Computed values

ordered Mo0.25W0.75 in Immm was studied in MS0, where its DOS within ~0.4 eV of EF equals 0.494 states/eV per atom.

Within optB88-vdW, GaLaSe2 in P21 (+3% biaxial strain in the (001) plane, other dimensions held) is found to have a calculated smallest direct gap of 0.899 eV.

SnHgAg2Se2S2 in Fmm2 was studied in r²SCAN+rVV10, where its single-crystal elastic constant C44 equals 12.3 GPa, its single-crystal elastic constant C55 equals 18.2 GPa and its single-crystal elastic constant C66 equals 5.9 GPa.

In3Cu2PtSc3 in P-62m was studied in r2SCAN, where its Sc 3d partial density of states at the Fermi level per eV per Sc atom equals 0.82, its Pt 5d partial density of states at the Fermi level per eV per Pt atom equals 0.15, its Cu 3d partial density of states at the Fermi level per eV per Cu atom equals 0.082, its In 5s partial density of states at the Fermi level per eV per In atom equals 0.019 and its In 5p partial density of states at the Fermi level per eV per In atom equals 0.37.

As measured, Co (phase not stated) has a mean surface energy of 2.282 J/m² (high temperature, printed temperature unit doubtful). Within PET-OMat-S (machine-learned potential), the (0001) surface of cobalt metal (Co) in P6/mmm (10.4 Å film) is found to have a surface energy of 2.3 J/m².

PdNiMg2Ge2 in Ibam was studied in r2SCAN, where its calculated energy gap equals 0.0 eV.

Electrons in elpasolite Cs2KScCl6 in Fm-3m was studied in r²SCAN + SOC, where its Seebeck coefficient (1e+18 cm⁻³ doping, 600 K) equals -796 uV/K, its Seebeck coefficient (1e+19 cm⁻³ doping, 600 K) equals -597 uV/K, its Seebeck coefficient (1e+20 cm⁻³ doping, 600 K) equals -399 uV/K and its Seebeck coefficient (1e+21 cm⁻³ doping, 600 K) equals -198 uV/K.

When Se (trigonal, P3121) at ambient pressure is measured, the highest zone-centre phonon is 233 cm⁻¹ (vibrational spectroscopy). Within LDA, rhombohedral elemental selenium in R-3 (at 8 GPa) (remark: without LO-TO splitting) is found to have a maximum zone-center phonon frequency (no LO-TO splitting) of 199 1/cm.

Within r²SCAN+rVV10, Pu2MgBr6 in C2/m is found to have a Pu 6d electron count per atom (filled states) of 1.9, a Pu 5f electron count per atom (filled states) of 5.5, a plutonium 5f band centre (filled states only, valence band top at zero) of -0.88 eV, a Br 4p electron count per atom (filled states) of 5.4 and a bromine 4p band centre (filled states only, valence band top at zero) of -4.59 eV.

Within r²SCAN with HSE06 band edges, interstitial Cr in K3MnCrO8 in R3m (remark: further charges may be stable) is found to have a N_unpaired (q = +1) of 5.

Fe4MgY in F-43m was studied in r2SCAN, where its Re(ε) at 633 nm equals -4.3 and its imaginary part of the relative permittivity at 633 nm equals 17.

ZrAgRbS3 in Cmcm was studied in r2SCAN, where its heat of formation equals -1.3 eV/atom.

Within r2SCAN, Co4NiIr5 in P2/m is found to have a mean atomic volume of 13 Å³/atom.

The (010) surface of ScHf2IrGe2 in Cmcm (slab: large) was studied in RPBE, where its *CO adsorption energy ΔE from RPBE equals -1.00 eV.

Within r2SCAN, tricopper germanide (Cu3Ge) in I4/mmm is found to have a plasma energy of 7.06 eV, an rms electron group velocity at EF of 9.15 ×10⁵ m/s, a ρλ of 9.72 ×10⁻¹⁶ Ω m², a minimum plasma energy ħω_p of 6.26 eV, a largest intraband plasma frequency of 7.43 eV and a resistivity × MFP along the best axis of 9.04 ×10⁻¹⁶ Ω m².

Al4Ag8Ba in I4/mmm was studied in r2SCAN, where its magnitude of the Al quadrupole coupling constant equals 2.79 MHz and its highest Al NQR frequency equals 0.779 MHz.

Within r²SCAN+U, Na3MnSiO7C in P21/m is found to have an n-type DOS effective mass of 5.0 m_e, a Nc at 300 K of 2.8e+20 per cm³, an energy offset of the next same-spin conduction band of 0.01 eV, an effective mass of holes of 11 m_e, a density-of-states mass md* for holes of 13 m_e and an effective density of states at the valence band edge at 300 K of 1.1e+21 per cm³.

ZrNb3Ga2C2 in P3m1 was studied in r2SCAN, where its average imaginary part of the interband relative permittivity (800–2500 nm) equals 29.

Measurements on Y2MnS4 (Cmc21) find a density of 3.94 g/cm³ (MnY2S4 type). Y2MnS4 in Cmc21 was studied in r2SCAN, where its ΔE_hull equals 37 meV/atom, its E_coh equals 5.33 eV/atom and its D_calc equals 3.97 g/cm³.

Within r²SCAN with HSE06 band edges, Eu_Na in U3CdNa4N8 in R-3m (site 3a at 0 0 0) (remark: further charges may be stable) is found to have a double donor level (+2/+1) above Ev of 0.97 eV, a double donor level (+2/+1) below Ec of 1.30 eV, a donor level (+1/0) above Ev of 1.35 eV and a donor ionization energy (+1/0) of 0.93 eV.

Ge2H6Cl5SeTa in Cmc21 was studied in r²SCAN+D3(BJ)+SOC (remark: doubtful: it includes the strain energy of another functional's geometry), where its heat of formation equals -0.6 eV/atom.

Within r2SCAN, CeMg2Si2-type Pd2BaAs2 is found to have a magnitude of the As quadrupole coupling constant of 89.7 MHz and a highest As NQR frequency of 44.8 MHz.

GeSi2 in P2/m was studied in MS2, where its calculated energy gap equals 0.9 eV.

Within HSE06, Ir2AlSr6O12 in C2/m is found to have a maximum absolute site-projected moment within Ir spheres of 0.72 μB and a maximum absolute site-projected moment within O spheres of 0.24 μB.

ScAuPtZn in F-43m was studied in LDA, where its mean atomic volume equals 16 Å³/atom.

Within r²SCAN with HSE06 band edges, Cl_O in Pt3ZnO6 in Cmmm (site 4j at 0 0.15 0.5) (remark: further charges may be stable) is found to have a donor level (+1/0) above Ev of 1.14 eV and a donor ionization energy (+1/0) of 0.08 eV.

Within r2SCAN, V3Ta3C in Fd-3m is found to have an imaginary part of the interband dielectric function at 3 eV of 18 and an imaginary part of the interband dielectric function at 5 eV of 12.

The (100) surface of BeCdGe2N4 in I-4 was studied in r2SCAN, where its surface energy equals 1.8 J/m².

Within r²SCAN+rVV10, Fm-3m Au(111) on I41/amd GdVO4(110) (remark: this method failed a lab check: work of separation) is found to have an interface separation energy of 0.531 J/m².

Within r2SCAN, Zn2Sr3Si3 in Cmcm is found to have a first-neighbor distance r(Si–Si) of 2.37 angstrom, a Zn–Si nearest-neighbor distance of 2.49 angstrom and a Sr–Si nearest-neighbor distance of 3.12 angstrom.

Within r2SCAN, the Li_Zn-Al_Zn associate in zincite (zinc monoxide) (remark: Li_Zn probably holds its hole too weakly here) is found to have a binding energy ((Al_Zn-Li_Zn)^{0} from Al_Zn^{+1} + Li_Zn^{-1}, isolated defects minus complex) of 0.53 eV.

Within r2SCAN, NbTiLaO6 in P-31c is found to have an electron band mass of 6.00 m_e.